Crystal, Symmetry, System, lab value, Method, Result
As4P3I3, Cm, "2D sheet, 4 ML", -, PBE+D3(BJ), cleavage energy 0.44 J/m²
RhCuAl, F-43m, -, -, LDA, lowest optical phonon at the zone centre (negative if imaginary) 204.9 cm⁻¹
antiperovskite potassium auride oxide, -, ε_biax = -1.5% in the (001) plane, unstrained K3AuO (Pm-3m): volume = 28.78 Å³/atom (diffraction), r²SCAN, volume 27.9 Å³ per atom
Li2ThP2, P-3m1, -, -, "HSE06+D3, of the electrons alone, at long wavelengths", birefringence 0.467; refractive index 3.062
HgNbO3, P21/c, -, -, "an independent-particle absorption spectrum (r2SCAN, shifted to HSE06's gap)", birefringence at 589 nm 0.293; refractive index at 589 nm 2.53; calculated height of the onset of absorption above the band gap 0.69 eV
LiCrVCl6, Pnn2, -, -, GGA-PBE, density 2.81 g/cm³; energy above competing phases 26 meV/atom; cohesive energy 3.51 eV/atom
LuMgCo4, F-43m, "double counting: fixed, kelvin: 600", -, PBEsol+DMFT at 600 K with a fixed double counting, "magnetic ions' share of the states at the poorer edge of the gap by DMFT, taken as 0 if there is no gap or a wide band sets it 0.0 %; mean lasting moment of the Co atoms by DMFT 0.5 μB"
pyrite-type RhSe2, Pa-3, -, volume = 17.84 Å³/atom (diffraction), r²SCAN, volume 18.5 Å³ per atom